Calculations on LiPd4InGe [#123] (element: Li) with a learned potential, harmonic, on a structure that the potential relaxed and DFT didn't yield an upper-to-lower edge frequency ratio of the lowest phonon band gap (machine-learning potential, 1 if no gap) of 1.1, an E_ZP (ML potential) of 32.6 meV atom⁻¹, a MLIP vibrational entropy S_vib at 298 K of 234.5 J/(mol K), an average vibrational frequency of Li from a machine-learning potential of 365 cm^-1 and an rms displacement of Li along one axis at 298 K from a machine-learned potential of 0.109 angstrom. With a learned potential, harmonic, at constant volume, on a structure that the potential relaxed and DFT didn't, we obtain for MnFe3B [#63] a constant-volume heat capacity C_V at 298 K (MLIP, harmonic approximation) of 105.5 J/(mol K). With PET-OMAD-S (machine-learned potential), we obtain for AlScIn2N4 [#166] a standard entropy at 298.15 K of 152.40 J/(mol K). With PBEsol, we obtain for molybdenum (Mo) (at a pressure of 2.5 GPa) an isotropically averaged linear thermal expansion coefficient (TEC) at room temperature of 4.636 ×10⁻⁶ K⁻¹, a Grüneisen γ(300 K) of 1.575, a C_p at room temperature of 23.71 J/(mol K) and a standard entropy at 298.15 K of 28.32 J/(mol K). When Mo (Im-3m) at ambient pressure is measured, the Grüneisen parameter is 1.52. When Mo (bcc, Im-3m) at ambient pressure is measured, the linear thermal expansion coefficient is 5.2 10⁻⁶/K (295 K) and the heat capacity is 5.68 cal/(mol K). When Mo (cubic, Im-3m) at ambient pressure is measured, the standard entropy is 29 J/(mol K) (298 K). Calculations on cubic calcium difluoride (CaF2) with PBE yield a lowest ω_opt(Γ) (< 0 if imaginary) of 233.6 cm^-1, an isotropically averaged linear thermal expansion coefficient (TEC) at room temperature of 20.63 ×10⁻⁶ K⁻¹, a Grüneisen γ(300 K) of 1.853, a C_p at room temperature of 68.70 J/(mol K) and a standard entropy at 298.15 K of 72.81 J/(mol K). In experiments on CaF2 (Fm-3m), the linear thermal expansion coefficient is 19 10⁻⁶/K (fluorite, 273 to 373 K), the Grüneisen parameter is 1.7 (derived from expansion, compressibility and heat capacity), the heat capacity is 16 cal/(mol K) (273 to 303 K, average over range) and the standard entropy is 68.86 J/(mol K) (α, 298 K). With PBEsol, quasi-harmonic to first order, at constant pressure, with the electrons' part, if any, we obtain for LaYAu [#62] an isobaric heat capacity C_p at room temperature (PBEsol) of 76.5 J/(mol K). With PBEsol, we obtain for hcp scandium (Sc) a lowest ω_opt(Γ) (< 0 if imaginary) of 134.8 cm^-1, an isotropically averaged linear thermal expansion coefficient (TEC) at room temperature of 8.859 ×10⁻⁶ K⁻¹, a Grüneisen γ(300 K) of 0.874, a C_p at room temperature of 25.10 J/(mol K) and a standard entropy at 298.15 K of 34.01 J/(mol K). When it is measured, the linear thermal expansion coefficient is 10.2 10⁻⁶/K (hexagonal), the Grüneisen parameter is 1.17, the heat capacity is 25.52 J/(mol K) (hexagonal) and the standard entropy is 8.2 cal/(mol K) (hcp, 298.15 K). Calculations on CdZnSe2 [#115] with PBEsol yield a lowest ω_opt(Γ) (< 0 if imaginary) of 52.47 cm^-1, an isotropically averaged linear thermal expansion coefficient (TEC) at room temperature of 5.728 ×10⁻⁶ K⁻¹, a Grüneisen γ(300 K) of 0.636, a C_p at room temperature of 95.84 J/(mol K) and a standard entropy at 298.15 K of 159.24 J/(mol K). Calculations on CsKPt3Se4 [Fmm2] (temperature: 300) with PET-OMAD, anharmonic (SCPH), at 300 K, on a structure that the potential relaxed and DFT didn't yield an equilibrium volume at room temperature (SCPH, MLIP) of 27.93 Å^3/atom and a vibrational entropy at room temperature from SCPH with a machine-learning potential of 390.6 J/(mol K). With PET-OMAD-S (machine-learned potential), we obtain for gallium monoarsenide (GaAs) an isotropically averaged linear thermal expansion coefficient (TEC) at room temperature of 6.289 ×10⁻⁶ K⁻¹, a Grüneisen γ(300 K) of 0.703, a C_p at room temperature of 46.86 J/(mol K) and a standard entropy at 298.15 K of 67.66 J/(mol K). When GaAs (F-43m) is measured, the linear thermal expansion coefficient is 5.75 10⁻⁶/K (zincblende, 300 K), the Grüneisen parameter is 0.75 (high-temperature value, thermal expansion), the heat capacity is 50.6 J/(mol K) (zincblende, 300 K) and the standard entropy is 15.34 cal/(mol K) (single crystal, 298 K). Calculations on PtCu2 [#227] with PBEsol yield a lowest ω_opt(Γ) (< 0 if imaginary) of 56.63 cm^-1, an isotropically averaged linear thermal expansion coefficient (TEC) at room temperature of 13.99 ×10⁻⁶ K⁻¹, a Grüneisen γ(300 K) of 2.763, a C_p at room temperature of 73.68 J/(mol K) and a standard entropy at 298.15 K of 109.47 J/(mol K). With PBEsol, harmonic, at constant volume, we obtain for SmAg2In [#225] a harmonic lattice specific heat at 298 K computed with the PBEsol functional of 98.0 J/(mol K). With r2SCAN, harmonic, at constant volume, we obtain for Sc3IF8 [P4/mmm] a constant-volume heat capacity at 298 K (r2SCAN, harmonic approximation) of 256 J/(mol K). Calculations on YLuP2O8 [#119] with PBEsol yield a standard entropy at 298.15 K of 193.3 J/(mol K), a long-wavelength refractive index n_∞ averaged over polarisation directions of 1.836 and a linear birefringence (e-ray index minus o-ray index) of 0.107. With LDA, we obtain for alpha-dilithium oxide (Li2O) (at a pressure of 10 GPa) a lowest ω_opt(Γ) (< 0 if imaginary) of 561.8 cm^-1, an isotropically averaged linear thermal expansion coefficient (TEC) at room temperature of 11.19 ×10⁻⁶ K⁻¹, a Grüneisen γ(300 K) of 1.201, a C_p at room temperature of 46.92 J/(mol K) and a standard entropy at 298.15 K of 28.395 J/(mol K). As measured, Li2O (Fm-3m) at ambient pressure has a linear thermal expansion coefficient of 33.6 10⁻⁶/K (300 to 1280 K, mean linear coefficient) and a heat capacity of 54.18 J/(mol K) (298.15 K). As measured, Li2O (fluorite, Fm-3m) at ambient pressure has a standard entropy of 9.056 cal/(mol K) (298 K). Calculations on ScInSi2O7 [#5] with PBEsol yield an average electronic part of the relative permittivity of 3.546, an isotropically averaged linear thermal expansion coefficient (TEC) at room temperature of 2.142 ×10⁻⁶ K⁻¹, a Grüneisen γ(300 K) of 0.434, a C_p at room temperature of 187.4 J/(mol K), a standard entropy at 298.15 K of 177.4 J/(mol K) and a long-wavelength refractive index n_∞ averaged over polarisation directions of 1.883. Calculations on B1 potassium bromide (KBr) with PBEsol yield an isotropically averaged linear thermal expansion coefficient (TEC) at room temperature of 38.57 ×10⁻⁶ K⁻¹, a Grüneisen γ(300 K) of 1.586, a C_p at room temperature of 51.72 J/(mol K) and a standard entropy at 298.15 K of 95.64 J/(mol K). In experiments on it, the linear thermal expansion coefficient is 40.5 10⁻⁶/K, the Grüneisen parameter is 1.43 (adiabatic decompression), the heat capacity is 52.4 J/(mol K) (300 K) and the standard entropy is 95.9 J/(mol K) (cubic, 298 K). With PET-OMAD-S (machine-learned potential), we obtain for ScAg2 [#139] a lowest ω_opt(Γ) (< 0 if imaginary) of 129.3 cm^-1, an isotropically averaged linear thermal expansion coefficient (TEC) at room temperature of 13.48 ×10⁻⁶ K⁻¹, an α_⊥c(300 K) of 12.12 ×10⁻⁶ K⁻¹, a linear thermal expansion coefficient parallel to the c axis at room temperature of 16.20 ×10⁻⁶ K⁻¹, a Grüneisen γ(300 K) of 1.794 and a C_p at room temperature of 73.26 J/(mol K). With PET-OMAD-S (machine-learned potential), we obtain for Lu3InC [Pm-3m] a lowest ω_opt(Γ) (< 0 if imaginary) of 82.86 cm^-1, an isotropically averaged linear thermal expansion coefficient (TEC) at room temperature of 8.702 ×10⁻⁶ K⁻¹, a Grüneisen γ(300 K) of 1.277, a C_p at room temperature of 115.95 J/(mol K) and a standard entropy at 298.15 K of 191.05 J/(mol K). Calculations on Pb4SeS3 [#221] with PBEsol yield an isotropically averaged linear thermal expansion coefficient (TEC) at room temperature of 23.08 ×10⁻⁶ K⁻¹, a Grüneisen γ(300 K) of 2.618, a C_p at room temperature of 204.96 J/(mol K) and a standard entropy at 298.15 K of 375.76 J/(mol K). Calculations on LuRhC2 [#38] with r2SCAN, quasi-harmonic to first order, at constant pressure, with the electrons' part, if any yield a heat capacity at constant pressure at room temperature (r2SCAN) of 78.8 J/(mol K). With PBEsol, we obtain for Rb3KCl4 [Pm-3m] an average electronic part of the relative permittivity of 2.389, an isotropically averaged linear thermal expansion coefficient (TEC) at room temperature of 38.50 ×10⁻⁶ K⁻¹, a Grüneisen γ(300 K) of 1.652, a C_p at room temperature of 206.88 J/(mol K), a standard entropy at 298.15 K of 371.44 J/(mol K) and a long-wavelength refractive index n_∞ averaged over polarisation directions of 1.546. With PBEsol, quasi-harmonic to first order, at constant pressure, with the electrons' part, if any, we obtain for β-YbPdSn an isobaric heat capacity C_p at room temperature (PBEsol) of 77.1 J/(mol K). With PBEsol, we obtain for CaAl2Si2-type BaCd2As2 [#164] a standard entropy at 298.15 K of 214.20 J/(mol K). Calculations on Nd3LuN3 [#221] with a learned potential, quasi-harmonic to first order, at constant pressure, on a structure that the potential relaxed and DFT didn't yield a constant-pressure heat capacity at room temperature from a machine-learning potential of 158.9 J/(mol K). With PET-OMAD-S (machine-learned potential), we obtain for AlB2-type TiB2 [P6/mmm] an isotropically averaged linear thermal expansion coefficient (TEC) at room temperature of 5.464 ×10⁻⁶ K⁻¹, a Grüneisen γ(300 K) of 1.346, a C_p at room temperature of 44.43 J/(mol K) and a standard entropy at 298.15 K of 28.005 J/(mol K). When it is measured, the linear thermal expansion coefficient is 8 10⁻⁶/K, the heat capacity is 43.86 J/(mol K) (295.4 K, zone-refined) and the standard entropy is 28.5 J/(mol K) (hexagonal, 298 K). With PBEsol, we obtain for SnSi3 [#156] a lowest ω_opt(Γ) (< 0 if imaginary) of 65.75 cm^-1, an isotropically averaged linear thermal expansion coefficient (TEC) at room temperature of 2.605 ×10⁻⁶ K⁻¹, an α_⊥c(300 K) of 2.358 ×10⁻⁶ K⁻¹, a linear thermal expansion coefficient parallel to the c axis at room temperature of 3.098 ×10⁻⁶ K⁻¹, a Grüneisen γ(300 K) of 0.378 and a C_p at room temperature of 85.52 J/(mol K). With PBEsol, we obtain for ilmenite-type magnesium metastannate (MgSnO3) [#148] a lowest ω_opt(Γ) (< 0 if imaginary) of 153.7 cm^-1, an isotropically averaged linear thermal expansion coefficient (TEC) at room temperature of 7.635 ×10⁻⁶ K⁻¹, a Grüneisen γ(300 K) of 1.242, a C_p at room temperature of 95.40 J/(mol K) and a standard entropy at 298.15 K of 83.55 J/(mol K). With a learned potential, harmonic, on a structure that the potential relaxed and DFT didn't, we obtain for MgZrGe [#62] (element: Ge) an upper-to-lower edge frequency ratio of the lowest phonon band gap (machine-learning potential, 1 if no gap) of 1.13, an E_ZP (ML potential) of 36.3 meV atom⁻¹, a MLIP vibrational entropy S_vib at 298 K of 88.2 J/(mol K), an average vibrational frequency of Ge from a machine-learning potential of 169 cm^-1 and an rms displacement of Ge along one axis at 298 K from a machine-learned potential of 0.075 angstrom. With a learned potential, harmonic, at constant volume, on a structure that the potential relaxed and DFT didn't, we obtain for Hf2TiGeO8 [I-4] a constant-volume heat capacity C_V at 298 K (MLIP, harmonic approximation) of 214 J/(mol K). With PBEsol, quasi-harmonic to first order, at constant pressure, with the electrons' part, if any, we obtain for YbAg2 [#74] an isobaric heat capacity C_p at room temperature (PBEsol) of 77.1 J/(mol K). Calculations on alpha-caesium chloride (CsCl) [#221] (at a pressure of 6 GPa) with PBEsol yield an average electronic part of the relative permittivity of 3.419, an isotropically averaged linear thermal expansion coefficient (TEC) at room temperature of 17.63 ×10⁻⁶ K⁻¹, a Grüneisen γ(300 K) of 1.721, a C_p at room temperature of 49.68 J/(mol K), a standard entropy at 298.15 K of 83.64 J/(mol K) and a long-wavelength refractive index n_∞ averaged over polarisation directions of 1.849. Measurements on CsCl (CsCl structure, Pm-3m) at ambient pressure find a linear thermal expansion coefficient of 45.6 10⁻⁶/K (270 K, optical interference) and a heat capacity of 52.46 J/(mol K) (299 K). Measurements on CsCl (Pm-3m) at ambient pressure find an electronic permittivity of 2.6 (table mostly at 300 K), a Grüneisen parameter of 1.97 (expansion), a standard entropy of 101 J/(mol K) (298.15 K, evaluated compilation) and a refractive index of 1.64 (at 589.3 nm).